[hybrid DFT (HSE06)] tetragonal Al1 Mg8 (space group I4/mmm): formation energy = 0.02 eV per atom
[DFT (r2SCAN)] orthorhombic As1 H1 O5 Zn2 (space group Pnnm): formation energy = -1.49 eV per atom [expt.: formation enthalpy = -1402 kJ/mol (powder, 298.15 K, acid-solution calorimetry in 5 N HCl)]